Formula	Space group	Functional	Result	expt.
B1 NaBr	-	LDA	mean linear thermal expansion coefficient at 300 K 33.54 10⁻⁶/K; mean Grüneisen parameter at 300 K 1.650; heat capacity at constant pressure at 300 K 50.72 J/(mol K); entropy at 298.15 K 81.94 J/(mol K)	linear thermal expansion coefficient 42.3 10⁻⁶/K (300 K), Grüneisen parameter 1.56 (298.15 K, thermodynamic), heat capacity 50.8 J/(mol K) (275.63 K), standard entropy 86.8 J/(mol K) (298 K)
L11 NiCu	R-3m	PET-OMAD-S (machine-learned potential)	lowest optical phonon at the zone centre (negative if imaginary) 133.7 cm⁻¹; mean linear thermal expansion coefficient at 300 K 12.86 10⁻⁶/K; thermal expansion coefficient across the c axis at 300 K 12.34 10⁻⁶/K; thermal expansion coefficient along the c axis at 300 K 13.90 10⁻⁶/K; mean Grüneisen parameter at 300 K 2.053; heat capacity at constant pressure at 300 K 47.26 J/(mol K)	Cu0.5Ni0.5 (alloy, Fm-3m): heat capacity 24 J/(mol K) (nominal 50/50 alloy)
half-Heusler SnPtZr	-	r2SCAN, quasi-harmonic to first order, at constant pressure, with the electrons' part, if any	heat capacity at constant pressure at 300 K by r2SCAN 72.3 J/(mol K)	-
rhombohedral Sm2CuCoO6 (samarium copper cobalt oxide)	R-3	PBEsol, harmonic	ratio of the lowest phonon gap's upper edge to its lower (1 if there is no gap) by PBEsol 1.08; zero-point energy by PBEsol 57.4 meV per atom; vibrational entropy at 298 K by PBEsol 228 J/(mol K)	-
In2BP3	I-4m2	PBEsol	lowest optical phonon at the zone centre (negative if imaginary) 50.49 cm⁻¹; mean linear thermal expansion coefficient at 300 K 5.164 10⁻⁶/K; mean Grüneisen parameter at 300 K 0.738; heat capacity at constant pressure at 300 K 128.64 J/(mol K); entropy at 298.15 K 158.40 J/(mol K)	-
orthorhombic Ga3PSb2	Imm2	PET-OMAD-S (machine-learned potential)	lowest optical phonon at the zone centre (negative if imaginary) 55.69 cm⁻¹; mean linear thermal expansion coefficient at 300 K 6.726 10⁻⁶/K; mean Grüneisen parameter at 300 K 0.748; heat capacity at constant pressure at 300 K 140.28 J/(mol K); entropy at 298.15 K 210.30 J/(mol K)	-
rock salt CsF	-	self-consistent phonons (a learned potential corrected by r2SCAN+rVV10, on DFT's structure as the potential relaxed it when warm)	temperature from which it is stable by SCPH in a potential corrected to r2SCAN 0.0 K; static frequency of the softest mode that doubles the cell at 300 K by SCPH in a potential corrected to r2SCAN 39 cm⁻¹; static frequency of the lowest optical mode at Γ at 300 K by SCPH in a potential corrected to r2SCAN 124 cm⁻¹; static frequency of the lowest optical mode at Γ, if it's polar, at 300 K by SCPH in a potential corrected to r2SCAN 124 cm⁻¹; lowest static frequency in the superlattice at 300 K by SCPH in a potential corrected to r2SCAN 24 cm⁻¹; vibrational entropy at 300 K by SCPH in a potential corrected to r2SCAN 89.2 J/(mol K)	standard entropy 92.8 J/(mol K) (298.15 K, evaluated compilation)
NaBO2	P21/c	a learned potential, harmonic, on a structure that the potential relaxed and DFT didn't	ratio of the lowest phonon gap's upper edge to its lower (1 if there is no gap) by a learned potential 1.15; zero-point energy by a learned potential 99.2 meV per atom; vibrational entropy at 298 K by a learned potential 70.4 J/(mol K)	NaBO2 (R-3c): standard entropy 73.5 J/(mol K) (298 K)
tetragonal ordered AlP0.75As0.25	P-4m2	PBEsol	lowest optical phonon at the zone centre (negative if imaginary) 92.48 cm⁻¹; mean electronic relative permittivity 8.616; mean linear thermal expansion coefficient at 300 K 3.213 10⁻⁶/K; mean Grüneisen parameter at 300 K 0.483; heat capacity at constant pressure at 300 K 42.10 J/(mol K); entropy at 298.15 K 45.66 J/(mol K)	-
cubic ordered Sr0.75Ca0.25O	Pm-3m	PET-OMAD-S (machine-learned potential)	mean linear thermal expansion coefficient at 300 K 18.69 10⁻⁶/K; mean Grüneisen parameter at 300 K 2.297; heat capacity at constant pressure at 300 K 46.46 J/(mol K); entropy at 298.15 K 55.42 J/(mol K)	-
cubic PdAs2 (palladium arsenide)	Pa-3	PET-OMAD-S (machine-learned potential)	lowest optical phonon at the zone centre (negative if imaginary) 92.47 cm⁻¹; mean linear thermal expansion coefficient at 300 K 9.714 10⁻⁶/K; mean Grüneisen parameter at 300 K 1.609; heat capacity at constant pressure at 300 K 70.89 J/(mol K); entropy at 298.15 K 92.73 J/(mol K)	-
orthorhombic Ba3In2N4 (barium indium nitride)	Pnna	a learned potential, harmonic, on a structure that the potential relaxed and DFT didn't	ratio of the lowest phonon gap's upper edge to its lower (1 if there is no gap) by a learned potential 1.03; zero-point energy by a learned potential 42.7 meV per atom; vibrational entropy at 298 K by a learned potential 280.8 J/(mol K)	-